{"formula": "Mn7SiO12 (braunite, I41/acd, 160 atoms per cell, single crystal, X-ray diffraction)", "source": "measured", "conventional cell volume [Å³]": 1664}
{"formula": "ZrS (cF8, Fm-3m, 8 atoms per cell)", "source": "measured", "conventional cell volume [Å³]": 144.7}
{"formula": "NaNi4(CO3)3(OH)3(H2O)3 (kambaldaite, P63, Z = 2)", "source": "measured", "conventional cell volume [Å³]": 562.2}
{"formula": "InN (hexagonal, P63mc, 4 atoms per cell)", "source": "measured", "conventional cell volume [Å³]": 61.9}
{"formula": "PrSn3 (Pm-3m, 4 atoms per cell, diffraction)", "source": "measured", "conventional cell volume [Å³]": 105.5}
{"formula": "Zr3P (Ti3P type, P42/n, Z = 8, neutron powder diffraction)", "source": "measured", "conventional cell volume [Å³]": 624.6}
{"formula": "ThP (NaCl type, Fm-3m, Z = 4)", "source": "measured", "conventional cell volume [Å³]": 198.4}
{"formula": "BaY2NiO5 (Immm, Z = 2, diffraction)", "source": "measured", "conventional cell volume [Å³]": 245.3}
{"formula": "TiBr3 (P63/mcm, 8 atoms per cell, powder)", "source": "measured", "conventional cell volume [Å³]": 229.6}
{"formula": "Fe2O3 (hematite (alpha), R-3c, hexagonal axes, Z = 6)", "source": "measured", "conventional cell volume [Å³]": 301.7}
{"formula": "Cs2UO4 (K2MgF4 type, I4/mmm, Z = 2)", "source": "measured", "conventional cell volume [Å³]": 283.7}
{"formula": "NaC3O5N9H10 (Pc, Z = 2, 153 K, diffraction)", "source": "measured", "conventional cell volume [Å³]": 538.6}